Simulation summary

| compound | space group | case | experiment | theory | remark | calculated smallest direct gap [eV] |
|---|---|---|---|---|---|---|
| SnSe2 | - | sheet, two layers, parallel, Se over Se | - | HSE06@PBE | - | 1.732 |
| BiSbTe2 | #156 | -1.2% biaxial strain in the (0001) plane | - | PBE0@PBE | doubtful: the step to a band edge, which was taken from another method's bands, may not hold here | 0.503 |
| fluorite-type SrCl2 | Fm-3m | - | band gap = 7.5 eV (Cl K and L2) | HSE06@PBE | - | 6.859 |
| Cs6OBr4 | #167 | on the lattice of Cs6OCl4 | - | HSE06@PBE | - | 3.322 |
| zinc-blende AlP | F-43m | at 3 GPa | AlP (F-43m) at ambient pressure: smallest direct gap = 3.62 eV (experimental value from Madelung's handbook) | GW (G0W0@PBE) | - | 4.491 |
| zinc-blende cadmium selenide | - | at 4.5 GPa | CdSe (zincblende, F-43m) at ambient pressure: band gap = 1.7 eV (300 K) | HSE | - | 1.412 |
| calcium magnesium antimonide (CaMg2Sb2) | #164 | -0.5% biaxial strain in the (0001) plane | - | HSE | - | 2.138 |
| TiSiC2 | #115 | -2.4% biaxial strain in the (110) plane, other dimensions held | - | GGA-PBEsol | - | 0.407 |
| lead zirconium bromide (PbZrBr6) | #149 | 2D sheet, 2 layers | - | rev-vdW-DF2 | - | 2.639 |
| antifluorite rubidium selenide | - | -0.75% biaxial strain in the (001) plane | - | GGA-PBEsol | - | 2.208 |
| Cs3BiCl6 | Fm-3m | - | - | HSE06@PBE | - | 4.876 |
| yttrium scandium indium nitride (Y2ScInN4) | #160 | - | - | HSEsol | - | 2.499 |